A-site-ordered perovskite LaCu3Ru4O12
functional: r²SCAN
phonon entropy at 50 K: 16 J/(mol K)
phonon entropy at 100 K: 80 J/(mol K)
phonon entropy at 200 K: 238 J/(mol K)
phonon entropy at 298 K: 380 J/(mol K)
phonon entropy at 600 K: 684 J/(mol K)
phonon entropy at 1000 K: 928 J/(mol K)

MgSeO3·6H2O (space group R3)
functional: r2SCAN+rVV10
phonon entropy at 50 K: 30 J/(mol K)
phonon entropy at 100 K: 87 J/(mol K)
phonon entropy at 200 K: 198 J/(mol K)
phonon entropy at 298 K: 294 J/(mol K)
phonon entropy at 600 K: 529 J/(mol K)
phonon entropy at 1000 K: 745 J/(mol K)
measured: standard entropy = 328.46 J/(mol K) for MgSeO3(H2O)6 (298.15 K, derived from Gibbs energy and enthalpy)

Y4CoCr3O12 (space group P-1)
functional: r2SCAN+U
phonon entropy at 50 K: 12 J/(mol K)
phonon entropy at 100 K: 64 J/(mol K)
phonon entropy at 200 K: 206 J/(mol K)
phonon entropy at 298 K: 340 J/(mol K)
phonon entropy at 600 K: 638 J/(mol K)
phonon entropy at 1000 K: 882 J/(mol K)

bertrandite Be4Si2O7(OH)2
functional: r²SCAN
phonon entropy at 50 K: 3 J/(mol K)
phonon entropy at 100 K: 24 J/(mol K)
phonon entropy at 200 K: 90 J/(mol K)
phonon entropy at 298 K: 163 J/(mol K)
phonon entropy at 600 K: 364 J/(mol K)
phonon entropy at 1000 K: 547 J/(mol K)
measured: standard entropy = 172 J/(mol K) (298.15 K, quasi-adiabatic calorimetry)

Zn3FeCr8S16 (space group R3m)
functional: r²SCAN
phonon entropy at 50 K: 36 J/(mol K)
phonon entropy at 100 K: 160 J/(mol K)
phonon entropy at 200 K: 448 J/(mol K)
phonon entropy at 298 K: 678 J/(mol K)
phonon entropy at 600 K: 1134 J/(mol K)
phonon entropy at 1000 K: 1484 J/(mol K)

RbNaPb2As2 (space group P3m1)
functional: r2SCAN+rVV10
phonon entropy at 50 K: 64.2 J/(mol K)
phonon entropy at 100 K: 133.8 J/(mol K)
phonon entropy at 200 K: 226.2 J/(mol K)
phonon entropy at 298 K: 283.2 J/(mol K)
phonon entropy at 600 K: 386.4 J/(mol K)
phonon entropy at 1000 K: 462.6 J/(mol K)

Mg2In2SeS4 (space group P-3m1)
functional: r2SCAN+rVV10
phonon entropy at 50 K: 32.4 J/(mol K)
phonon entropy at 100 K: 93.6 J/(mol K)
phonon entropy at 200 K: 202.5 J/(mol K)
phonon entropy at 298 K: 280.8 J/(mol K)
phonon entropy at 600 K: 430.2 J/(mol K)
phonon entropy at 1000 K: 543.6 J/(mol K)

Ag2InGaTe4 (space group I-42m)
functional: r2SCAN+rVV10
phonon entropy at 50 K: 80.8 J/(mol K)
phonon entropy at 100 K: 172.0 J/(mol K)
phonon entropy at 200 K: 293.6 J/(mol K)
phonon entropy at 298 K: 369.6 J/(mol K)
phonon entropy at 600 K: 507.2 J/(mol K)
phonon entropy at 1000 K: 608.8 J/(mol K)

La3In5O12 (space group Ia-3d)
functional: r²SCAN
phonon entropy at 50 K: 38 J/(mol K)
phonon entropy at 100 K: 134 J/(mol K)
phonon entropy at 200 K: 322 J/(mol K)
phonon entropy at 298 K: 472 J/(mol K)
phonon entropy at 600 K: 784 J/(mol K)
phonon entropy at 1000 K: 1030 J/(mol K)

Pt2Si (space group I4/mmm)
functional: r²SCAN
phonon entropy at 50 K: 11.1 J/(mol K)
phonon entropy at 100 K: 33.9 J/(mol K)
phonon entropy at 200 K: 71.4 J/(mol K)
phonon entropy at 298 K: 97.5 J/(mol K)
phonon entropy at 600 K: 147.6 J/(mol K)
phonon entropy at 1000 K: 185.1 J/(mol K)

bornhardtite (Co3Se4)
functional: r²SCAN
phonon entropy at 50 K: 13.3 J/(mol K)
phonon entropy at 100 K: 56.7 J/(mol K)
phonon entropy at 200 K: 142.1 J/(mol K)
phonon entropy at 298 K: 203.7 J/(mol K)
phonon entropy at 600 K: 320.6 J/(mol K)
phonon entropy at 1000 K: 408.8 J/(mol K)

C12H16AgBF4N4O2 (space group P-4)
functional: r2SCAN+rVV10
phonon entropy at 50 K: 88 J/(mol K)
phonon entropy at 100 K: 212 J/(mol K)
phonon entropy at 200 K: 408 J/(mol K)
phonon entropy at 298 K: 564 J/(mol K)
phonon entropy at 600 K: 936 J/(mol K)
phonon entropy at 1000 K: 1300 J/(mol K)

BaVO3 (space group P1)
functional: r2SCAN+U
phonon entropy at 50 K: 8.5 J/(mol K)
phonon entropy at 100 K: 29.5 J/(mol K)
phonon entropy at 200 K: 73.0 J/(mol K)
phonon entropy at 298 K: 109.5 J/(mol K)
phonon entropy at 600 K: 186.5 J/(mol K)
phonon entropy at 1000 K: 248.0 J/(mol K)

SrAl2Se4 (space group Cccm)
functional: r2SCAN+rVV10
phonon entropy at 50 K: 31.5 J/(mol K)
phonon entropy at 100 K: 88.9 J/(mol K)
phonon entropy at 200 K: 177.1 J/(mol K)
phonon entropy at 298 K: 238.7 J/(mol K)
phonon entropy at 600 K: 354.9 J/(mol K)
phonon entropy at 1000 K: 443.1 J/(mol K)

PrMn2Si2 (space group I4/mmm)
functional: r²SCAN
phonon entropy at 50 K: 10.0 J/(mol K)
phonon entropy at 100 K: 41.0 J/(mol K)
phonon entropy at 200 K: 100.5 J/(mol K)
phonon entropy at 298 K: 144.0 J/(mol K)
phonon entropy at 600 K: 226.5 J/(mol K)
phonon entropy at 1000 K: 289.5 J/(mol K)

CdZn2O3 (space group Cc)
functional: r²SCAN
phonon entropy at 50 K: 16.2 J/(mol K)
phonon entropy at 100 K: 47.4 J/(mol K)
phonon entropy at 200 K: 102.6 J/(mol K)
phonon entropy at 298 K: 147.6 J/(mol K)
phonon entropy at 600 K: 241.2 J/(mol K)
phonon entropy at 1000 K: 315.0 J/(mol K)

NdTm3S6 (space group P21/m)
functional: r²SCAN
phonon entropy at 50 K: 34 J/(mol K)
phonon entropy at 100 K: 105 J/(mol K)
phonon entropy at 200 K: 230 J/(mol K)
phonon entropy at 298 K: 319 J/(mol K)
phonon entropy at 600 K: 486 J/(mol K)
phonon entropy at 1000 K: 612 J/(mol K)

SrMn2P2 (space group I4/mmm)
functional: r²SCAN
phonon entropy at 50 K: 15.5 J/(mol K)
phonon entropy at 100 K: 50.0 J/(mol K)
phonon entropy at 200 K: 111.5 J/(mol K)
phonon entropy at 298 K: 155.5 J/(mol K)
phonon entropy at 600 K: 239.0 J/(mol K)
phonon entropy at 1000 K: 302.0 J/(mol K)

CaNi2TeO6 (space group R3)
functional: r2SCAN+U
phonon entropy at 50 K: 7 J/(mol K)
phonon entropy at 100 K: 37 J/(mol K)
phonon entropy at 200 K: 111 J/(mol K)
phonon entropy at 298 K: 179 J/(mol K)
phonon entropy at 600 K: 328 J/(mol K)
phonon entropy at 1000 K: 449 J/(mol K)

Cd4BeSe5 (space group I-4)
functional: r2SCAN+rVV10
phonon entropy at 50 K: 69 J/(mol K)
phonon entropy at 100 K: 161 J/(mol K)
phonon entropy at 200 K: 296 J/(mol K)
phonon entropy at 298 K: 386 J/(mol K)
phonon entropy at 600 K: 554 J/(mol K)
phonon entropy at 1000 K: 680 J/(mol K)

Tl2CaO2 (space group R-3m)
functional: r2SCAN+rVV10
phonon entropy at 50 K: 29.5 J/(mol K)
phonon entropy at 100 K: 68.0 J/(mol K)
phonon entropy at 200 K: 128.5 J/(mol K)
phonon entropy at 298 K: 171.5 J/(mol K)
phonon entropy at 600 K: 254.0 J/(mol K)
phonon entropy at 1000 K: 317.0 J/(mol K)

HfTiS6 (space group Pm)
functional: r2SCAN+rVV10
phonon entropy at 50 K: 16.0 J/(mol K)
phonon entropy at 100 K: 58.4 J/(mol K)
phonon entropy at 200 K: 144.8 J/(mol K)
phonon entropy at 298 K: 211.2 J/(mol K)
phonon entropy at 600 K: 340.8 J/(mol K)
phonon entropy at 1000 K: 440.0 J/(mol K)

Na4OBr2 (space group I4/mmm)
functional: r²SCAN
phonon entropy at 50 K: 37.1 J/(mol K)
phonon entropy at 100 K: 100.1 J/(mol K)
phonon entropy at 200 K: 193.2 J/(mol K)
phonon entropy at 298 K: 255.5 J/(mol K)
phonon entropy at 600 K: 373.1 J/(mol K)
phonon entropy at 1000 K: 461.3 J/(mol K)

BaRh2P2 (space group I4/mmm)
functional: r²SCAN
phonon entropy at 50 K: 18.5 J/(mol K)
phonon entropy at 100 K: 54.5 J/(mol K)
phonon entropy at 200 K: 115.5 J/(mol K)
phonon entropy at 298 K: 159.0 J/(mol K)
phonon entropy at 600 K: 242.0 J/(mol K)
phonon entropy at 1000 K: 305.0 J/(mol K)